Calculated properties

B2Co5Mg2V [P4/mbm] by DFT (r2SCAN) => volume 11 Å³ per atom
BaGa2O4 [C2] by hybrid DFT (HSE06) => volume 16 Å³ per atom
Hf3Se4Te2 [C2/m] by rVV10 => volume 28 Å³ per atom
HfO4Sn [Pmn21], +3% uniaxial strain along [001] by DFT-PBEsol => volume 12 Å³ per atom
Hf2Pt2CuZn [Ibam] by DFT (r2SCAN) => volume 17 Å³ per atom
Ba3Cl2O5Tb2 [I4/mmm] by DFT (r2SCAN) => volume 21 Å³ per atom
AlAs4BGa2 [I-42m] by DFT-PBEsol => volume 20 Å³ per atom
GePtZr [Pnma] by DFT (r2SCAN) => volume 17 Å³ per atom [expt.: volume = 16.91 Å³/atom (295 K, diffraction)]
CrMn4Nb5 [P4/mmm], -4.5% biaxial strain in the (001) plane by PET-OMat-S (machine-learned potential) => volume 14 Å³ per atom
Bi2Ge2Te5 [R3m] by r²SCAN+rVV10 => volume 32 Å³ per atom
AgSbSe2 [R-3m] by DFT (r2SCAN) => volume 24 Å³ per atom
Al3CoCu2LiScTa [Pm] by BEEF-vdW => volume 15 Å³ per atom
ordered Cd0.4Hg0.6S [R3m] by Stillinger-Weber (force field) => volume 25 Å³ per atom
Sc2Sn4Zr3 [P21/c] by DFT (r2SCAN) => volume 23 Å³ per atom
CaLa2Ni6 [P6/mmm] by DFT (r2SCAN) => volume 19 Å³ per atom
WRe2OsC2 [P3m1] by DFT (r2SCAN) => volume 12 Å³ per atom